HSE06 run on Cd1 Se3 Te1 Zn3 (Pmm2), +1.2% uniaxial strain along [010] finished: lowest zone-centre optic mode frequency (negative when imaginary) = 47.83 cm-1
PBEsol run on Cs4 Mo1 S4 (P-43m) finished: lowest zone-centre optic mode frequency (negative when imaginary) = 28.04 cm-1
r2SCAN run on Br4 K2 Rb1 Tl1 (P2/m), +1.2% biaxial strain in the (001) plane finished: lowest zone-centre optic mode frequency (negative when imaginary) = 30.32 cm-1, average electronic part of the relative permittivity = 2.819, zero-frequency electronic refractive index (directional average) = 1.679
HSE06+D3(BJ) run on 2H-NbS2 (P63/mmc) finished: lowest zone-centre optic mode frequency (negative when imaginary) = 44.88 cm-1
r2SCAN run on Cu1 O3 Ta1 (R-3c) finished: lowest zone-centre optic mode frequency (negative when imaginary) = 37.26 cm-1
r2SCAN+D3(BJ)-ATM run on Ga1 In1 Lu2 N4 (Amm2) finished: lowest zone-centre optic mode frequency (negative when imaginary) = 70.89 cm-1, average electronic part of the relative permittivity = 6.286, zero-frequency electronic refractive index (directional average) = 2.507
r2SCAN run on Ge1 O2 (Ibam) finished: lowest zone-centre optic mode frequency (negative when imaginary) = -90.80 cm-1, average electronic part of the relative permittivity = 2.790, zero-frequency electronic refractive index (directional average) = 1.670 [observed: Ge1 O2 (P42/mnm): electronic permittivity = 4.1 (in the basal plane); Ge1 O2 (quartz, P3121): refractive index = 1.735]
r2SCAN run on pyrophanite (MnTiO3) (R-3) finished: lowest zone-centre optic mode frequency (negative when imaginary) = 163.1 cm-1
HSE06 run on Cd1 Cl6 Rh1 Tl1 (P312), +1% biaxial strain in the (10-10) plane, other dimensions held finished: lowest zone-centre optic mode frequency (negative when imaginary) = 27.35 cm-1
PET-OMat-S (machine-learned potential) run on Al2 In1 Sb4 Ti1 (I-4) finished: lowest zone-centre optic mode frequency (negative when imaginary) = 49.11 cm-1
r2SCAN run on CsKSn2O3 (C2), on the lattice of CsKPb2O3 finished: lowest zone-centre optic mode frequency (negative when imaginary) = 36.62 cm-1, average electronic part of the relative permittivity = 4.131, zero-frequency electronic refractive index (directional average) = 2.033
PBEsol run on Cu8 Ga1 (I4/mmm) finished: lowest zone-centre optic mode frequency (negative when imaginary) = 140.7 cm-1